{"formula": "Sc4CBr4Cl", "sg": "#12", "xc": "r2SCAN+rVV10", "energy above the ground-state hull [meV per atom]": 9, "E_coh [eV/atom]": 4.88, "DOS at E_F [per eV per atom]": 0.41, "γ_band [mJ/(mol K²)]": 9.7, "D_calc [g/cm3]": 4.22}
{"formula": "Sr2La4Sn3O2", "sg": "#139", "xc": "r2SCAN", "energy above the ground-state hull [meV per atom]": 44, "E_coh [eV/atom]": 4.84, "DOS at E_F [per eV per atom]": 0.20, "γ_band [mJ/(mol K²)]": 5.3, "D_calc [g/cm3]": 5.62, "spin-orbit-corrected formation energy per atom [eV/atom]": -1.680}
{"formula": "scheelite-type BaMoO4", "sg": "#88", "xc": "PBEsol, quasi-harmonic to first order, at constant pressure, with the electrons' part, if any", "molar heat capacity C_p at 300 K using the PBEsol functional [J/(mol K)]": 118.2, "measured": "heat capacity = 118.4 J/(mol K) (298.15 K, low-temperature calorimetry)"}
{"formula": "Sr7CaCo3Fe5O24", "sg": "#8", "xc": "r2SCAN+U", "energy above the ground-state hull [meV per atom]": 33, "DOS at E_F [per eV per atom]": 0.11, "γ_band [mJ/(mol K²)]": 10.8, "D_calc [g/cm3]": 5.47}
{"formula": "Mg2Pd2Pt4B", "sg": "#139", "xc": "r2SCAN", "energy above the ground-state hull [meV per atom]": 0.0, "E_coh [eV/atom]": 5.19, "DOS at E_F [per eV per atom]": 0.38, "γ_band [mJ/(mol K²)]": 8.10, "D_calc [g/cm3]": 13.29, "spin-orbit-corrected formation energy per atom [eV/atom]": -0.665}
{"formula": "Cd2TeSe", "sg": "P3m1", "xc": "r2SCAN+rVV10", "S_vib(50 K) [J/(mol K)]": 40.4, "S_vib(100 K) [J/(mol K)]": 85.2, "S_vib(200 K) [J/(mol K)]": 146.0, "S_vib(298 K) [J/(mol K)]": 184.0, "S_vib(600 K) [J/(mol K)]": 252.4, "S_vib(1000 K) [J/(mol K)]": 303.2}
{"formula": "Eu3TaAs3O", "sg": "#62", "xc": "r2SCAN+rVV10", "energy above the ground-state hull [meV per atom]": 0.0, "E_coh [eV/atom]": 5.16, "DOS at E_F [per eV per atom]": 0.14, "γ_band [mJ/(mol K²)]": 2.64, "D_calc [g/cm3]": 7.16, "spin-orbit-corrected formation energy per atom [eV/atom]": -1.717}
{"formula": "Ba4MnRh4Cu", "sg": "#10", "xc": "r2SCAN+rVV10, harmonic, at constant volume", "harmonic heat capacity at 298 K by r2SCAN [J/(mol K)]": 242}
{"formula": "PuFeH5", "sg": "#71", "xc": "r2SCAN", "energy above the ground-state hull [meV per atom]": 65, "E_coh [eV/atom]": 3.07, "DOS at E_F [per eV per atom]": 0.44, "γ_band [mJ/(mol K²)]": 7.35, "D_calc [g/cm3]": 9.08, "spin-orbit-corrected formation energy per atom [eV/atom]": -0.273}
{"formula": "RbGaPH", "sg": "#156", "xc": "r2SCAN", "C_v(50 K) [J/(mol K)]": 29.2, "C_v(100 K) [J/(mol K)]": 48.8, "C_v(200 K) [J/(mol K)]": 66.8, "C_v(298 K) [J/(mol K)]": 76.0, "C_v(600 K) [J/(mol K)]": 88.8, "C_v(1000 K) [J/(mol K)]": 94.8}
{"formula": "Ta5Mn4Pd", "sg": "P4/mmm", "xc": "r2SCAN", "energy above the ground-state hull [meV per atom]": 76, "E_coh [eV/atom]": 5.79, "DOS at E_F [per eV per atom]": 0.32, "γ_band [mJ/(mol K²)]": 7.5, "D_calc [g/cm3]": 13.99, "spin-orbit-corrected formation energy per atom [eV/atom]": -0.123}
{"formula": "Y2Mg7", "sg": "#166", "xc": "r2SCAN", "energy above the ground-state hull [meV per atom]": 50, "E_coh [eV/atom]": 2.29, "DOS at E_F [per eV per atom]": 0.67, "γ_band [mJ/(mol K²)]": 14.31, "D_calc [g/cm3]": 2.53}